Simulation summary

pyrochlore Ir₂Lu₂O₇; r²SCAN; bulk modulus K 226 GPa [measured: bulk modulus = 210.4 GPa (pyrochlore, powder, 300 K, high-pressure synchrotron XRD)]
rhombohedral potassium samarium selenide KSmSe₂ (space group R3̄m, no. 166); r²SCAN+rVV10; bulk modulus K 40 GPa
V4As3 (space group Cmcm), no spin; r²SCAN; bulk modulus K 166 GPa
monoclinic ILa₄O₄Sb (space group C2/m, no. 12); r²SCAN+D4; bulk modulus K 68 GPa
triclinic CuO₄W; PET-OMat, Reuss's bound at 300 K, on a structure that the potential relaxed and DFT didn't; bulk modulus K 59 GPa [measured: bulk modulus = 139 GPa (triclinic cuproscheelite, high-pressure powder x-ray diffraction)]
monoclinic intermetallic Mg₃ZnIn (space group C2/m, no. 12); r²SCAN; bulk modulus K 48 GPa
orthorhombic F₃ISn₂ (space group Cmcm, no. 63); r²SCAN; bulk modulus K 19 GPa
C6H18I6N2Pb (space group P21/c); r²SCAN+rVV10; bulk modulus K 14 GPa
triclinic C₁₄H₉ClN₂O₂S (space group P1̄, no. 2); r²SCAN+rVV10; bulk modulus K 13 GPa
tetragonal GeLaPdSi₂ (space group I4mm, no. 107); r²SCAN; bulk modulus K 105 GPa
hexagonal indium zirconium nitride InZr₃N₂ (space group P6₃/mmc, no. 194); r²SCAN; bulk modulus K 169 GPa
tetragonal CN₂Nb₂Ti (space group I4/mmm, no. 139); PET-OMat-S (machine-learned potential); bulk modulus K 258 GPa